Computed values

## IrMgBa3O6 [R-3c, no. 167]
DFT-r2SCAN results
remark: without LO-TO splitting
highest phonon wavenumber at q = 0 (without LO–TO splitting): 624 1/cm

## PtRhIrTi [Pmmm, no. 47], +3% strain applied along the [100] axis
DFT-HSE06 results
remark: without LO-TO splitting
highest phonon wavenumber at q = 0 (without LO–TO splitting): 232 1/cm

## In5P4Sb [Imm2, no. 44], (100) in-plane biaxial strain of -1.2%
DFT-r2SCAN results
remark: without LO-TO splitting
highest phonon wavenumber at q = 0 (without LO–TO splitting): 339 1/cm

## Ag4NaBr5 [I4/mmm, no. 139]
DFT-HSE06 results
remark: without LO-TO splitting
highest phonon wavenumber at q = 0 (without LO–TO splitting): 154 1/cm

## Cd2SiTe4 [I-42m, no. 121]
MACE-MPA-0 (machine-learned potential) results
remark: without LO-TO splitting
highest phonon wavenumber at q = 0 (without LO–TO splitting): 335 1/cm

## Ni2YGeSb [I4mm, no. 107]
PET-OMat-S (machine-learned potential) results
remark: without LO-TO splitting
highest phonon wavenumber at q = 0 (without LO–TO splitting): 260 1/cm

## PbIn2BaO6 [R-3, no. 148]
MACE-MPA-0 (machine-learned potential) results
remark: without LO-TO splitting
highest phonon wavenumber at q = 0 (without LO–TO splitting): 489 1/cm

## NaGeSbO5 [C2/c, no. 15]
DFT-r2SCAN results
remark: without LO-TO splitting
highest phonon wavenumber at q = 0 (without LO–TO splitting): 884 1/cm

## PdIrO4 [Cmmm, no. 65]
DFT-HSE06 results
remark: without LO-TO splitting
highest phonon wavenumber at q = 0 (without LO–TO splitting): 756 1/cm

## Mg5S2Se2Te [R3m, no. 160]
PET-MAD-S 1.6 (machine-learned potential) results
remark: without LO-TO splitting
highest phonon wavenumber at q = 0 (without LO–TO splitting): 390 1/cm

## NaRbSe [P4/nmm, no. 129]
PET-OMat-S (machine-learned potential) results
remark: without LO-TO splitting
highest phonon wavenumber at q = 0 (without LO–TO splitting): 189 1/cm

## Sr4SnTe5 [I4/mmm], -1.5% uniaxial strain along [001]
DFT-r2SCAN results
remark: without LO-TO splitting
highest phonon wavenumber at q = 0 (without LO–TO splitting): 150 1/cm

## Ge4SSeTe2 [R3m, no. 160], (0001) in-plane biaxial strain of -1.5%, no out-of-plane cell relaxation
DFT-PBEsol results
remark: without LO-TO splitting
highest phonon wavenumber at q = 0 (without LO–TO splitting): 231 1/cm

## Zn2TiSi [P4/mmm, no. 123], (001) in-plane biaxial strain of +2%, no out-of-plane cell relaxation
HSEsol results
remark: without LO-TO splitting
highest phonon wavenumber at q = 0 (without LO–TO splitting): 313 1/cm

## GaIn3SbAs3 [Amm2, no. 38]
PET-OMat-S (machine-learned potential) results
remark: without LO-TO splitting
highest phonon wavenumber at q = 0 (without LO–TO splitting): 218 1/cm

## Ti2ScB6 [P6/mmm, no. 191]
PET-OMat-S (machine-learned potential) results
remark: without LO-TO splitting
highest phonon wavenumber at q = 0 (without LO–TO splitting): 885 1/cm

## huntite-type GdAl3B4O12
DFT-r2SCAN results
remark: without LO-TO splitting
highest phonon wavenumber at q = 0 (without LO–TO splitting): 1354 1/cm
measured: highest zone-centre phonon 1352 cm⁻¹ (powder, IR absorption in KBr)

## VMoTi2N4 [P3m1, no. 156]
MACE-MPA-0 (machine-learned potential) results
remark: without LO-TO splitting
highest phonon wavenumber at q = 0 (without LO–TO splitting): 572 1/cm

## TaVWRu [P4mm], -1.5% uniaxial strain along [110]
DFT-r2SCAN results
remark: without LO-TO splitting
highest phonon wavenumber at q = 0 (without LO–TO splitting): 308 1/cm

## Y2In3Ga3N8 [P3m1]
DFT-PBEsol results
remark: without LO-TO splitting
highest phonon wavenumber at q = 0 (without LO–TO splitting): 701 1/cm

## RuRh3 [Pm-3m, no. 221], lattice parameters set to Rh3Co values
HISS results
remark: without LO-TO splitting
highest phonon wavenumber at q = 0 (without LO–TO splitting): 204 1/cm

## AuPd3Zr4 [Pm, no. 6]
MACE-MPA-0 (machine-learned potential) results
remark: without LO-TO splitting
highest phonon wavenumber at q = 0 (without LO–TO splitting): 163 1/cm

## CuLuO2 [R-3m, no. 166], (10-10) in-plane biaxial strain of -1%
MACE-MPA-0 (machine-learned potential) results
remark: without LO-TO splitting
highest phonon wavenumber at q = 0 (without LO–TO splitting): 642 1/cm

## NSe2O [P-1, no. 2]
HSE06+D3(BJ) results
remark: without LO-TO splitting
highest phonon wavenumber at q = 0 (without LO–TO splitting): 903 1/cm

## Cd3Ir4Fe [P4/mmm, no. 123]
DFT-PBEsol results
remark: without LO-TO splitting
highest phonon wavenumber at q = 0 (without LO–TO splitting): 238 1/cm

## Pt3Fe2Co [Pmm2]
PET-OMat-S (machine-learned potential) results
remark: without LO-TO splitting
highest phonon wavenumber at q = 0 (without LO–TO splitting): 251 1/cm

## Y2BeO4 [Pnma]
DFT-r2SCAN results
remark: without LO-TO splitting
highest phonon wavenumber at q = 0 (without LO–TO splitting): 1083 1/cm

## GaFe5 [C2/m, no. 12], +2.4% strain applied along the [010] axis
PET-OMat-S (machine-learned potential) results
remark: without LO-TO splitting
highest phonon wavenumber at q = 0 (without LO–TO splitting): 308 1/cm

## Cd4SSeTe2 [R3m, no. 160], (0001) in-plane biaxial strain of +1%, no out-of-plane cell relaxation
DFT-PBEsol results
remark: without LO-TO splitting
highest phonon wavenumber at q = 0 (without LO–TO splitting): 259 1/cm

## CuNi6Fe [P4/mmm, no. 123]
DFT-r2SCAN results
remark: without LO-TO splitting
highest phonon wavenumber at q = 0 (without LO–TO splitting): 296 1/cm

## Na4H2O2BrCl [Pm, no. 6], -3% [010] uniaxial strain, lateral dimensions fixed
DFT-PBEsol results
remark: without LO-TO splitting
highest phonon wavenumber at q = 0 (without LO–TO splitting): 3614 1/cm

## Al2CO [P-4m2]
MACE-MPA-0 (machine-learned potential) results
remark: without LO-TO splitting
highest phonon wavenumber at q = 0 (without LO–TO splitting): 774 1/cm